First-principles data

| compound | symmetry | method | remark | result | experiment |
|---|---|---|---|---|---|
| Na3USn2S6 | C2/m | HSE06 | - | calculated least direct gap 1.61 eV | - |
| CaY2F8 | C2/m | HSE06 | - | calculated least direct gap 9.37 eV; calculated band gap with spin-orbit coupling 9.35 eV | - |
| CaGe2O5 | P-1 | HSE06 | - | calculated least direct gap 4.66 eV | - |
| RbTlCu2Cl4 | I222 | r2SCAN+rVV10 | - | calculated least direct gap 3.16 eV; calculated band gap with spin-orbit coupling 2.38 eV | - |
| Cs2TiI5 | I4mm | HSE06 | - | calculated least direct gap 2.66 eV; calculated band gap with spin-orbit coupling 2.56 eV | - |
| Tb3CuSnS7 | P6_3 | HSE06 | 4f levels left out | calculated least direct gap 2.56 eV; calculated band gap with spin-orbit coupling 2.54 eV; calculated least direct gap with spin-orbit coupling 2.54 eV | - |
| CuMnNp2O8 | P-1 | r2SCAN+U | - | calculated least direct gap 1.16 eV; calculated band gap with spin-orbit coupling 0.98 eV | - |
| MgCdTeS | P3m1 | HSE06 | - | calculated least direct gap 1.67 eV | - |
| LiSr4BiTe3 | P4/nmm | HSE06 | - | calculated least direct gap 0.80 eV; calculated band gap with spin-orbit coupling 0.16 eV | - |
| Zn2ZrS4 | Pm | r2SCAN+rVV10 | - | calculated least direct gap 0.41 eV | - |
| RbSrTiCl6 | Cc | HSE06 | - | calculated least direct gap 2.73 eV | - |
| Ac2Sn2O7 | Fd-3m | HSE06 | - | calculated least direct gap 3.91 eV; calculated band gap with spin-orbit coupling 3.77 eV | - |
| Lu2Si2O7 | P2_1/c | GW (G0W0@r2SCAN) | - | calculated least direct gap 7.79 eV; quasiparticle weight at valence top 0.80; quasiparticle weight at conduction bottom 0.86; calculated band gap with spin-orbit coupling 7.60 eV; calculated least direct gap with spin-orbit coupling 7.70 eV | Lu2Si2O7 (C2/m): optical gap 7.15 eV (10 K, exciton peak in synchrotron VUV luminescence excitation) |
| Na4Zr5O12 | P-3m1 | HSE06 | - | calculated least direct gap 4.00 eV; calculated band gap with spin-orbit coupling 4.00 eV | - |
| Cu2MoSe4 | P-42m | HSE06 | - | calculated least direct gap 1.81 eV; calculated band gap with spin-orbit coupling 1.31 eV | - |
| CuFeBr3Cl | P1 | HSE06 | - | calculated least direct gap 2.11 eV | - |
| ZnTeO4 | Cmmm | HSE06 | - | calculated least direct gap 2.23 eV | - |
| LiBe2AlS4 | I-42m | HSE06 | - | calculated least direct gap 4.22 eV; calculated band gap with spin-orbit coupling 4.20 eV | - |
| C8H8K2O8Zn | C2/c | HSE06 | - | calculated least direct gap 6.60 eV; calculated band gap with spin-orbit coupling 6.55 eV | - |
| KCrS3 | Immm | HSE06 | - | calculated least direct gap 2.10 eV; calculated band gap with spin-orbit coupling 1.87 eV | - |
| CsNaThCl6 | P-31c | HSE06 | - | calculated least direct gap 6.82 eV; calculated band gap with spin-orbit coupling 6.72 eV; calculated least direct gap with spin-orbit coupling 6.74 eV | - |
| scheelite DyVO4 | - | HSE06 | 4f levels left out | calculated least direct gap 4.36 eV | DyVO4 (I41/amd): band gap 3.65 eV (powder, diffuse reflectance) |
| C5H8N2 | P21/c | r2SCAN+rVV10 | - | calculated least direct gap 4.88 eV | - |
| CaAg2SiTe4 | I-42m | r2SCAN+rVV10 | - | calculated least direct gap 1.62 eV; calculated band gap with spin-orbit coupling 1.44 eV | - |